Calculations on Ba$_2$Al$_2$Ge$_2$P in C2/m with DFT (r2SCAN) yield an interband ε2 (0.5 eV) of 19, an interband ε2 (0.75 eV) of 8.5, an interband ε2 (1 eV) of 10, an interband ε2 (1.25 eV) of 6.2, an interband ε2 (1.5 eV) of 7.9 and an interband ε2 (2 eV) of 9.9.

In experiments on WTe2 (6-layer polytype, Pmn21), the band gap is 0.03 eV (film, doped, 2 layers, 10 K, ARPES). With CAM-B3LYP, we obtain for 2H-WTe2 in P63/mmc (+2.4% biaxial strain in the (0001) plane) a theoretical band gap of 3.2 eV.

Calculations on MnFeAl$_2$ in Cmmm with DFT (r2SCAN) yield a nearest neighbours (Fe–Al) of 2.65 Å and a nearest neighbours (Mn–Al) of 2.65 Å.

With DFT (r2SCAN), we obtain for Sc$_2$GaGe in P2$_1$/m a resistivity times mean free path along worst axis of 39.8 ×10⁻¹⁶ Ω m².

With r²SCAN with HSE06's shift, we obtain for amorphous Ti38Al31Nb31 oxide (remark: a learned potential made the glass) a theoretical Tauc gap of 4.171 eV and a refractive index at 633 nm of 2.159.

Calculations on YFe$_2$Si$_2$B in P4/mmm with DFT (r2SCAN) yield a states at the Fermi level per eV per atom of its element (Y 4d) of 0.34, a states at the Fermi level per eV per atom of its element (Fe 3d) of 0.68, a states at the Fermi level per eV per atom of its element (Si 3p) of 0.10 and a states at the Fermi level per eV per atom of its element (B 2p) of 0.13.

Calculations on Ga3SiCN3 in Pm (at 300 K) with DFT (r2SCAN) yield a frequency below which heat is carried (50%) of 81 cm-1 and a frequency below which heat is carried (90%) of 187 cm-1.

With optB88-vdW, we obtain for trigonal PbLiCsF₆ in P312 a mean electron effective mass of 1.17 m_e.

With DFT (r2SCAN), we obtain for BeCd$_4$S$_5$ in I-4 a lowest optical phonon at the zone centre (negative if imaginary) of 62.96 cm⁻¹, a mean electronic relative permittivity of 5.454, a long-wavelength refractive index (mean over directions) of 2.336 and a birefringence (extraordinary less ordinary index) of 0.008.

With HSE06 with spin–orbit coupling, we obtain for holes in Sb8Te9 in R-3m a Seebeck coefficient at 300 K (doping 1e+18 per cm³) of 56 μV/K, a Seebeck coefficient at 300 K (doping 1e+19 per cm³) of 80 μV/K, a Seebeck coefficient at 300 K (doping 1e+20 per cm³) of 65 μV/K and a Seebeck coefficient at 300 K (doping 1e+21 per cm³) of 38 μV/K.

With DFT (r2SCAN), we obtain for CeBiTe in P4/nmm (-4.5% biaxial strain in the (100) plane) (remark: doubtful: the cells may be in different spin or electronic states, so their differences needn't come from the stated change) a net magnetic moment of 0.3 μB/atom.

Calculations on a hafnium substitutional on lanthanum (Hf$_\text{La}$) in rhombohedral LaOF in R-3m (in the growth that favours it most) with r²SCAN with HSE06 band edges yield a formation energy with Fermi level at valence band top (charge +1) of -3.32 eV.

Calculations on the (-221) surface of Mg4TiN4 in P-1 (ending in MgN (out of Mg4TiN4) over Mg3TiN3 (out of Mg4TiN4) and Mg4TiN4, from the bulk band edges) with hybrid DFT (HSE06) yield a surface electron affinity of 2.3 eV.

Calculations on Al substituting for Ge (site 1 of 3) in GeSiCSn in Cm (1 in 6) with DFT (PBEsol) yield a density of states within about 0.4 eV of the Fermi level of 0.148 states/eV per atom.

With DFT (r2SCAN), we obtain for Y$_3$Sc$_2$Ga$_3$O$_{12}$ garnet a mean Bader charge (Y) of 2.28 e, a mean Bader charge (Sc) of 2.12 e, a mean Bader charge (Ga) of 1.90 e and a mean Bader charge (O) of -1.40 e.

With DFT (r2SCAN), we obtain for TaNi$_4$Ga$_3$ in R-3m a bulk modulus of 186 GPa.